r²SCAN with HSE06 band edges gives S on Te's site in YCuTeS (space group P21/c) (in the growth that favours it most) a formation energy with Fermi level in mid gap of 0.44 eV.
r²SCAN+rVV10 gives C8H24Br2N4 (space group P21/c) a volume of 8.7 Å³ per atom. In experiments on it, the volume is 9.16 Å³/atom (100 K, diffraction).
r²SCAN+U predicts that Li₂FeVO₄ (space group I4̄m2, #119) has a bulk modulus of 138 GPa.
r2SCAN meta-GGA gives Ca₂Pt₂Sn₃ (space group C2/m, #12) a unscreened plasma energy of free electrons of 4.54 eV, a least unscreened plasma energy over polarisations of 4.05 eV, a lowest plasmon of 12.83 eV, a plasmonic quality −ε1/ε2 at 633 nm of 0.35, a sunlight absorbed by an opaque piece of 40 % and a daylight through a 10 nm film of 29 %.
DFT (PBEsol) predicts that Ti2ZnSn (space group I-4m2) (remark: without LO-TO splitting) has a highest zone-center phonon of 278 cm⁻¹.
r²SCAN+U+rVV10 gives CsCu2NiBr8 (space group C2/m) a nearest neighbours (Cu–Br) of 2.30 Å, a nearest neighbours (Ni–Br) of 2.52 Å and a nearest neighbours (Cs–Br) of 3.59 Å.
r²SCAN+U gives Y₂MgCoO₆ (space group P2₁/c, #14) (remark: without LO-TO splitting) a highest zone-center phonon of 667 cm⁻¹.
DFT-LDA gives hafnium indium carbide (Hf₂InC) (space group R3m, #160) a computed band gap of 0.00 eV. Measurements on Hf2InC (211 MAX phase, P63/mmc) find a band gap of 0 eV (a metal, no gap).
r²SCAN+rVV10 predicts that Ca3PtBi2 (space group Pnma) has a states at Fermi level with spin-orbit coupling of 0.04 per eV per atom.
DFT (PBEsol) gives Eu on the La site (Eu(La)) in 3R-LaCuO₂ (with 12.5% europium) a lattice constant a of 3.804 Å, a lattice constant c of 16.75 Å, a mean distance from the doped site to its 6 nearest neighbours of 2.376 Å and a change in volume per atom of -1.053 %.
r²SCAN+U predicts that SrFe₂(SeO₃)₄ (space group P2/m, #10) has a largest spin moment within a sphere of 4.02 μB.
r2SCAN meta-GGA gives Cs₆TeSO₈F₂ (space group F4̄3m, #216) an electron effective mass of 0.88 electron masses.
optB88-vdW predicts that NdOsI (space group P3̄m1, #164) has a volume of 31.0 Å³ per atom.
r²SCAN+rVV10 gives Ba₇BiS₅ (space group Cmcm, #63) an electrons outside the atoms per formula unit of 0.14.
r²SCAN+rVV10 gives Ba₅In₄Sn₄Br₂ (space group R3̄m, #166) a density of 5.67 g/cm³, an energy above competing phases of 26 meV/atom, a cohesive energy of 3.63 eV/atom and a states at Fermi level of 0.08 per eV per atom.
PET-OMat-S (machine-learned potential) predicts that Sc2In2GaN5 (space group R-3m) has a bulk modulus of 179 GPa.